Simulation summary

Na2CeCu2Te4 in C2/m by r2SCAN+rVV10 => energy above the ground-state hull 36 meV/atom, cohesive energy of the solid 3.65 eV per atom, DOS(E_F) 0.47 per eV per atom, unenhanced Sommerfeld coefficient γ 9.90 mJ/(mol K²), ρ 5.57 g/cm^3, spin-orbit-corrected formation energy per atom -0.880 eV per atom
Ca3Zn4Si4 in Immm by DFT-r2SCAN => energy above the ground-state hull 3 meV/atom, cohesive energy of the solid 3.25 eV per atom, DOS(E_F) 0.24 per eV per atom, unenhanced Sommerfeld coefficient γ 6.2 mJ/(mol K²), ρ 3.83 g/cm^3
CaFe₂SiC in Cmcm, orthorhombic by DFT-r2SCAN => energy above the ground-state hull 140 meV/atom, cohesive energy of the solid 4.89 eV per atom, DOS(E_F) 0.44 per eV per atom, unenhanced Sommerfeld coefficient γ 5.20 mJ/(mol K²), ρ 4.71 g/cm^3
Hf₃Fe₂Ga₄ in C2/m, monoclinic by DFT-r2SCAN => energy above the ground-state hull 63 meV/atom, cohesive energy of the solid 4.81 eV per atom, DOS(E_F) 0.39 per eV per atom, unenhanced Sommerfeld coefficient γ 8.28 mJ/(mol K²), ρ 10.39 g/cm^3, spin-orbit-corrected formation energy per atom -0.392 eV per atom
CuBe₂ in Fd-3m, cubic by DFT-r2SCAN => energy above the ground-state hull 0.0 meV/atom, cohesive energy of the solid 3.98 eV per atom, DOS(E_F) 0.14 per eV per atom, unenhanced Sommerfeld coefficient γ 1.02 mJ/(mol K²), ρ 5.11 g/cm^3
SrCaPdPt in Amm2, orthorhombic by DFT-r2SCAN => energy above the ground-state hull 43 meV/atom, cohesive energy of the solid 4.18 eV per atom, DOS(E_F) 0.19 per eV per atom, unenhanced Sommerfeld coefficient γ 1.84 mJ/(mol K²), ρ 7.18 g/cm^3, spin-orbit-corrected formation energy per atom -0.732 eV per atom
NaTiSe₂ in R-3m, rhombohedral by DFT-r2SCAN => energy above the ground-state hull 0.0 meV/atom, cohesive energy of the solid 4.10 eV per atom, DOS(E_F) 0.29 per eV per atom, unenhanced Sommerfeld coefficient γ 2.72 mJ/(mol K²), ρ 4.48 g/cm^3
HfMoAg in P4/nmm, tetragonal by DFT-r2SCAN => energy above the ground-state hull 35 meV/atom, cohesive energy of the solid 5.04 eV per atom, DOS(E_F) 0.44 per eV per atom, unenhanced Sommerfeld coefficient γ 3.09 mJ/(mol K²), ρ 11.87 g/cm^3, spin-orbit-corrected formation energy per atom -0.088 eV per atom
Ni₆PtGa in P-6m2, hexagonal by DFT-r2SCAN => energy above the ground-state hull 56 meV/atom, cohesive energy of the solid 4.69 eV per atom, DOS(E_F) 1.18 per eV per atom, unenhanced Sommerfeld coefficient γ 22.32 mJ/(mol K²), ρ 11.12 g/cm^3, spin-orbit-corrected formation energy per atom -0.141 eV per atom
Bi5Cu2O12 in C2/m by r2SCAN+U => energy above the ground-state hull 107 meV/atom, DOS(E_F) 0.22 per eV per atom, unenhanced Sommerfeld coefficient γ 9.7 mJ/(mol K²), ρ 8.90 g/cm^3, spin-orbit-corrected formation energy per atom -0.882 eV per atom
Ti₂Pd₃Sn in P-3m1, trigonal by DFT-r2SCAN => energy above the ground-state hull 74 meV/atom, cohesive energy of the solid 4.72 eV per atom, DOS(E_F) 0.81 per eV per atom, unenhanced Sommerfeld coefficient γ 11.46 mJ/(mol K²), ρ 9.00 g/cm^3, spin-orbit-corrected formation energy per atom -0.566 eV per atom
TiNbAl6 in P4/mmm by DFT-r2SCAN => energy above the ground-state hull 7 meV/atom, cohesive energy of the solid 4.54 eV per atom, DOS(E_F) 0.26 per eV per atom, unenhanced Sommerfeld coefficient γ 4.96 mJ/(mol K²), ρ 4.00 g/cm^3
RuRhAl₂ in P4/mmm, tetragonal by DFT-r2SCAN => energy above the ground-state hull 17 meV/atom, cohesive energy of the solid 5.71 eV per atom, DOS(E_F) 0.36 per eV per atom, unenhanced Sommerfeld coefficient γ 3.40 mJ/(mol K²), ρ 8.11 g/cm^3
LuRuB2 in Pnma by DFT-r2SCAN => energy above the ground-state hull 0.0 meV/atom, cohesive energy of the solid 6.46 eV per atom, DOS(E_F) 0.58 per eV per atom, unenhanced Sommerfeld coefficient γ 5.44 mJ/(mol K²), ρ 10.42 g/cm^3; vs measured: Sommerfeld coefficient 7.04 mJ/(mol K²) (at a low temperature, from the heat capacity)
VFe₂Co in P4/mmm, tetragonal by DFT-r2SCAN => energy above the ground-state hull 82 meV/atom, cohesive energy of the solid 4.77 eV per atom, DOS(E_F) 0.94 per eV per atom, unenhanced Sommerfeld coefficient γ 8.84 mJ/(mol K²), ρ 7.68 g/cm^3
Zr₃RuCu in Cmcm, orthorhombic by DFT-r2SCAN => energy above the ground-state hull 49 meV/atom, cohesive energy of the solid 5.77 eV per atom, DOS(E_F) 0.82 per eV per atom, unenhanced Sommerfeld coefficient γ 9.70 mJ/(mol K²), ρ 7.87 g/cm^3